First-principles data

At the DFT (r2SCAN) level, Ac3Cu2RuO9 (C2/m) shows a volume per atom of 12.7 Å³ per atom.
At the DFT (r2SCAN) level, BeZn3S2TeSe (Amm2) shows a volume per atom of 21.0 Å³ per atom.
At the r2SCAN+rVV10 level, tetragonal ordered In0.8Ga0.2Br (I4/m) shows a volume per atom of 33.7 Å³ per atom.
According to DFT (r2SCAN), HfSiTe (P4/nmm) has a volume per atom of 23.0 Å³ per atom. When it is measured, the volume is 21.84 Å³/atom (diffraction).
At the DFT (r2SCAN) level, hexagonal In2BaO3 (P6_322) shows a volume per atom of 20.4 Å³ per atom.
According to r2SCAN+U+rVV10, trigonal NiAg2Rb3Cl9 (P-3m1) has a volume per atom of 24.7 Å³ per atom.
According to DFT (r2SCAN), CaNb4Pd2 (P4/mmm) has a volume per atom of 18.5 Å³ per atom.
At the DFT (r2SCAN) level, hexagonal ordered Ba0.5Sr0.5InSn (P6_3/mmc) shows a volume per atom of 33.1 Å³ per atom.
According to DFT (r2SCAN), monoclinic Be2AgRbF6 (C2/c) has a volume per atom of 13.5 Å³ per atom.
According to DFT (LDA), RuCuAl2 (Fm-3m) has a volume per atom of 12.8 Å³ per atom.
At the r2SCAN+rVV10 level, trigonal Nb2TaTe2Se4 (P3m1) shows a volume per atom of 24.9 Å³ per atom.
According to optB88-vdW, TlCuSe (P4/nmm) (remark: doubtful: it relaxed to a cell whose proportions differ from the given one's by over 8%) has a volume per atom of 23.5 Å³ per atom.
According to DFT (r2SCAN), body-centered cubic quicksilver has a volume per atom of 27.0 Å³ per atom. As measured, Hg (P21/c) has a volume of 45.13 Å³/atom (diffraction).
According to DFT (r2SCAN), Fe3AlSi2 (P6/mmm) has a volume per atom of 13.3 Å³ per atom.
According to r2SCAN+U, tetragonal strontium copper borate (I-42m) has a volume per atom of 12.3 Å³ per atom. In the lab, it shows a volume of 12.21 Å³/atom (100 K, diffraction).
At the PET-OMAD-S (machine-learned potential) level, orthorhombic CdMg5 (Amm2) shows a volume per atom of 21.7 Å³ per atom.